First-principles data

At the rVV10 level, monoclinic In₂AlGaO₆ (Cm, #8) shows an average electron effective mass of 0.23 m_0.
At the r2SCAN shifted to the HSE06 gap + SOC level, monoclinic Pb₂YTaO₆ (C2/m, #12) shows an index of refraction along b at a wavelength of 589 nm of 2.48, a principal refractive index at 589 nm (axis nearly normal to the ab plane) of 2.48 and a refractive index at 589 nm in a direction 8° from the a axis of 2.53.
According to r2SCAN+rVV10, AuTe2Cl (Cmcm) has a bulk modulus K of 44 GPa.
At the r2SCAN+rVV10 level, 1L WSe₂ contacted by AuIn₂(111) shows a work of adhesion W_adh for rigid separation of 0.394 J/m², a monolayer–substrate separation of 3.002 Å, a work function Φ of the contact of 4.205 eV and a shift of the vacuum level caused by the 2D overlayer of 0.056 eV.
According to HSE06, rhombohedral SrZnCr₂O₈ (R3̄, #148) has a calculated smallest direct band-gap energy E_g,dir of 4.09 eV and a bandgap calculated with spin–orbit coupling (SOC) of 4.05 eV.
At the r2SCAN+rVV10 level, orthorhombic NbTe₅ (Cmcm, #63) shows a max. atomic moment of 0.46 μB, a magnetic polarization J of 0.00 T, a magnitude of the spin polarisation P at the Fermi energy of 0.00 % and an energy of the lowest non-ferromagnetic order relative to the ferromagnetic state of -8 meV per magnetic atom.
At the r2SCAN level, Ir2Ta9S6 (P-62m) shows a cell volume per atom of 18.8 Å³/atom.
According to r2SCAN, SrCa5O6 (C2/m) has a √⟨u²⟩ per Cartesian component for Sr at 0 K of 0.037 Å, a √⟨u²⟩ per Cartesian component for Ca at 0 K of 0.045 Å and a √⟨u²⟩ per Cartesian component for O at 0 K of 0.058 Å.
According to r2SCAN, RbNp(AsO4)2 (R-3) has a local magnetic moment on Np of 1.85 μB.
According to r2SCAN+rVV10 with HSE06 band edges, 1L BiOBr contacted by Sb(0001) (remark: this method failed a lab check: a barrier's change between two contacts, against spectra) has a p-type barrier height of 3.249 eV.
According to GW (G₀W₀@r2SCAN), Ga2SbP (I-42d) has a calculated bandgap energy of 1.64 eV.
According to r2SCAN, Ba2CaSi4B2O14 (I-42m) has a n_o of 1.637 and a n_c of 1.630.
At the vdW-DF3-opt2 level, monoclinic ZrS₃ (P2₁/m, #11) shows a cell volume per atom of 20.6 Å³/atom.
At the r2SCAN shifted to the HSE06 gap level, SrSbO2F (P21/m) shows a refractive index at 589 nm in a direction 40° from the a axis of 1.76, a n (λ = 589 nm, E at 19° to c) of 1.87 and an index of refraction along b at a wavelength of 589 nm of 1.89.
Experiment gives NaSrAs (P-62m) a volume of 27.04 Å³/atom (diffraction). According to r2SCAN+rVV10, orthorhombic NaSrAs (Pnma, #62) has a cell volume per atom of 26.8 Å³/atom.
According to r2SCAN shifted to the HSE06 gap, orthorhombic Na₄SnO₄ (Cmcm, #63) has a lowest photon energy with direct absorption coefficient α_dir ≥ 1 μm⁻¹ of 3.88 eV, a calculated offset of the absorption onset above the band gap of 0.13 eV, a lowest photon energy with direct absorption coefficient α_dir ≥ 10 μm⁻¹ of 4.35 eV, a coefficient of direct absorption for 589 nm light of 0.00 per μm and a limiting efficiency of a 0.5-micrometre-thick solar cell based on the direct absorption spectrum of 0.1 %.
According to r2SCAN, BaIn2Sn3 (P6/mmm) has a 5s-projected electron count per Sn site in the occupied bands of 1.6, an occupied Sn 5s band center relative to the Fermi level of -6.64 eV, a 5p-projected electron count per Sn site in the occupied bands of 2.6 and an occupied Sn 5p band center relative to the Fermi level of -2.94 eV.
According to r2SCAN+rVV10, cubic ordered In₀.₇₅Ga₀.₂₅Bi (P4̄3m, #215) has an average QTAIM charge of In of 0.29 e, an average QTAIM charge of Ga of 0.02 e and an average QTAIM charge of Bi of -0.22 e.
According to r2SCAN, orthorhombic CsPbPO₄ (Pnma, #62) has a Cs-projected mean phonon frequency of 65 cm^-1, a Pb-projected mean phonon frequency of 76 cm^-1, a P-projected mean phonon frequency of 613 cm^-1 and an O-projected mean phonon frequency of 453 cm^-1.
At the r2SCAN level, monoclinic KEuCr₂O₈ (C2/m, #12) shows a heat of formation of -2.24 eV per atom.
At the r2SCAN level, CuAg2Au (I4/mmm) shows a Fermi-level density of states g(E_F) in the presence of SOC of 0.27 per eV per atom.
According to HSE06, HfNb6Cl18 (R-3) has a calculated bandgap energy of 1.48 eV.
According to PBEsol, orthorhombic Sc₃NiCu₂ (Cmmm, #65) (under 2 GPa) (remark: without LO-TO splitting) has a top zone-centre optical mode of 247 cm^-1.
According to r2SCAN+rVV10 shifted to the HSE06 gap, triclinic C₁₄H₁₄N₄O₆ (P1̄, #2) has a lowest photon energy with direct absorption coefficient α_dir ≥ 1 μm⁻¹ of 3.25 eV, a calculated offset of the absorption onset above the band gap of 0.04 eV, a lowest photon energy with direct absorption coefficient α_dir ≥ 10 μm⁻¹ of 3.44 eV, a coefficient of direct absorption for 589 nm light of 0.00 per μm and a limiting efficiency of a 0.5-micrometre-thick solar cell based on the direct absorption spectrum of 2.3 %.